Formula	Symmetry	Case	observed	Method	Remark	Result
Sr3GeO	Pnma, No. 62	F_O center, in the growth limit that most favours this defect	-	r2SCAN+rVV10 with HSE06 band edges	-	formation energy (charge +1, Fermi level at VBM) 0.09 eV; formation energy (charge 0, Fermi level at VBM) 0.81 eV
BaPt2Al3	Cmcm	-	-	r²SCAN	-	free-carrier plasma frequency 3.09 eV; square root of the mean-square Fermi velocity 4.56 ×10⁵ m/s; resistivity–mean free path product (ρλ) 26.0 ×10⁻¹⁶ Ω m²; lowest free-carrier plasma energy 2.44 eV; maximum Drude plasma frequency 3.58 eV; ρ0λ along the best axis 18.1 ×10⁻¹⁶ Ω m²
γ-Zn8Ag5	-	-	-	r²SCAN	-	average Bader charge of Ag -0.30 e; average Bader charge of Zn 0.19 e
FrUBr6	R-3m	-	-	r2SCAN+U	-	net magnetization 0.00 μB/atom
Sb3As	R-3m, No. 166	-	-	r2SCAN+rVV10	-	nearest-neighbour bond length d(Sb–As) 2.92 angstrom; shortest Sb–Sb distance 3.04 angstrom
K0.5Na0.5Ta0.25Nb0.75O3/KNbO3 on K0.5Na0.5Ta0.25Nb0.75O3(001)	-	-	-	a dielectric-dependent hybrid + SOC	this method failed a lab check: barrier for electrons	barrier height for electrons going from K0.5Na0.5Ta0.25Nb0.75O3 to KNbO3 -0.214 eV
La2Pt3AuZn4	P-4m2	-	-	r²SCAN	-	spectral extent of optical hyperbolicity 0.00 eV; ⟨ε2^inter⟩ (800–2500 nm) 39
TlSbBr4	C2/c	-	-	r2SCAN+rVV10	-	energy above the convex hull 26 meV/atom; cohesion energy 2.60 eV/atom; crystallographic density Dx 5.31 g/cm³; formation energy with SOC -0.716 eV/atom
Al2Ca5P6	Pbam, No. 55	Si_P center, Wyck. 4h, x/a = 0.01, y/b = 0.41, z/c = 0.5	-	r2SCAN with HSE06 band edges	-	(+/0) thermodynamic transition level above the valence band edge 0.20 eV; (+/0) thermodynamic transition level below the conduction band edge 0.99 eV; (0/-) thermodynamic transition level above the valence band edge 0.69 eV; (0/-) thermodynamic transition level below the conduction band edge 0.51 eV
scheelite VSmO4	-	-	VSmO4 (I41/amd): volume = 13.89 Å³/atom (diffraction)	PET-OMat-S (machine-learned potential)	-	atomic volume 12.8 Å³/atom
MoWNi6	P4/mmm	1 + 1 superlattice	-	r²SCAN	doubtful: the cells may be in different spin or electronic states, so their differences needn't come from the stated change	formation energy 0.09 eV/atom
KHI2	R-3m, No. 166	-	-	BEEF-vdW	without LO-TO splitting	highest Γ-point phonon frequency 637 cm^-1
Sc2SrO4	Pnma, No. 62	V_O center, Wyckoff position 4c at (0.07, 0.25, 0.57), growth conditions giving the defect its lowest formation energy	-	r2SCAN with HSE06 band edges	further charges may be stable	formation energy with the Fermi level at midgap -1.17 eV
rock-salt LaP	Fm-3m, No. 225	holes	-	HSE06 + SOC	-	maximum power factor per unit relaxation time (PF/τ) for Seebeck magnitudes ≥ 100 μV/K at room temperature 5.8 ×10¹⁰ W/(m K² s); maximum power factor per unit relaxation time (PF/τ) for Seebeck magnitudes ≥ 100 μV/K at 600 K 52 ×10¹⁰ W/(m K² s)
yttrium gallium garnet (Ga5Y3O12)	-	Si_Ga center, crystallographic site 24d, x/a = 0.38, y/b = 0, z/c = 0.25	-	DD-RSH-CAM	-	(+/0) thermodynamic transition level above the valence band edge 6.77 eV; (+/0) thermodynamic transition level below the conduction band edge 0.03 eV
P-62m TaN(11-20) on Pa-3 PdSb2(100)	-	-	-	r2SCAN+rVV10	-	shortest distance across the interface 2.10 angstrom
PtLiNaF6	P-31c, No. 163	-	-	r2SCAN shifted to the HSE06 gap	-	photon energy at which the direct absorption coefficient reaches 1 μm⁻¹ 4.97 eV; calculated offset of the absorption onset above the band gap 0.08 eV; photon energy at which the direct absorption coefficient reaches 10 μm⁻¹ 5.12 eV; direct absorption coefficient at 589 nm 0.00 per μm; ideal PCE at 0.5 μm absorber thickness (direct transitions only) 0.0 %
TiGe2(111) [Fddd]/Ba2ZrS4(001) [I4/mmm] junction	-	-	-	r2SCAN+rVV10	-	shortest distance across the interface 2.33 angstrom; interfacial dipole 1.51 eV
ZnAu2Cu	P4/mmm, No. 123	-	-	r²SCAN	-	K0 147 GPa
SrTiN2	P4/nmm	C on N's site, site 2a at 0.75 0.25 0, in the growth that favours it most	-	r2SCAN with HSE06 band edges	-	formation energy (charge -1, Fermi level at VBM) 2.52 eV
H2As2ZrO6	P-3m1, No. 164	with the lattice vectors of H2P2ZrO6	-	r2SCANh	-	calculated VBM–CBM gap 6.14 eV
CaMg2Bi2(01-11) [P-3m1] with a SnS(100) [Pnma] overlayer, lattice match 2	-	-	-	r2SCAN+rVV10 with HSE06 band edges	-	barrier height for holes going from SnS to CaMg2Bi2 -0.0857 eV; barrier height for electrons going from CaMg2Bi2 to SnS 0.573 eV
PaKRbBr6	P-31c, No. 163	-	-	r2SCAN+rVV10 shifted to the HSE06 gap	-	photon energy at which the direct absorption coefficient reaches 1 μm⁻¹ 4.78 eV; calculated offset of the absorption onset above the band gap 1.37 eV; photon energy at which the direct absorption coefficient reaches 10 μm⁻¹ 5.86 eV; direct absorption coefficient at 589 nm 0.00 per μm; ideal PCE at 0.5 μm absorber thickness (direct transitions only) 0.1 %
Na2Mn(SO4)2·4H2O	P2_1/c, No. 14	-	-	r2SCAN+U	-	E(VB) − E(VB−1) in the spin channel of the valence-band maximum 0.00 eV; depth of the opposite-spin valence-band top below the VBM 1.33 eV
Cu2GeTeSe2	Imm2, No. 44	-	-	r²SCAN	-	occupied Te 5s band centre relative to EF -12.27 eV; n(Te 5p) per atom summed over filled states 4.3; occupied Te 5p band centre relative to EF -3.91 eV; n(Se 4p) per atom summed over filled states 4.7; occupied Se 4p band centre relative to EF -4.03 eV
Li2HgSI2	Cmc21	-	-	r2SCAN+rVV10	-	effective mass of electrons 0.79 m₀
LaIn2Bi2	Cmcm	-	-	r2SCAN+rVV10	-	formation energy -0.52 eV/atom
Ga2Ca3Ge3O12	Ia-3d, No. 230	-	-	TASK	-	calculated Eg^dir − Eg (TASK) 0.00 eV
BeSiAsP	I2_12_12_1, No. 24	-	-	r²SCAN	without LO-TO splitting	highest Γ-point phonon frequency 572 cm^-1
WSe2(0001) [P6_3/mmc] with a CaSnF6(01-12) [R-3] overlayer	-	-	-	r2SCAN+rVV10 with HSE06 band edges	-	barrier height for holes going from CaSnF6 to WSe2 -5.88 eV; barrier height for electrons going from WSe2 to CaSnF6 0.680 eV
MgAs2	I4122	-	-	r²SCAN	-	atomic volume 24.2 Å³/atom
TiGe2(001) [Fddd]/As2Se3(010) [P2_1/c] junction	-	-	-	r2SCAN+rVV10	-	shortest distance across the interface 2.37 angstrom; interfacial dipole -0.536 eV